Computed values

Task: estimate the r²SCAN+rVV10 result for SbBr3 (Pnma, No. 62).
Answer: volume 33.2 Å³/atom
In the lab, it shows a volume of 34.31 Å³/atom (diffraction).

Task: estimate the r²SCAN, of the electrons alone, at long wavelengths result for Na3Li(SO4)2 (P-3m1).
Answer: birefringence 0.008 and refractive index 1.533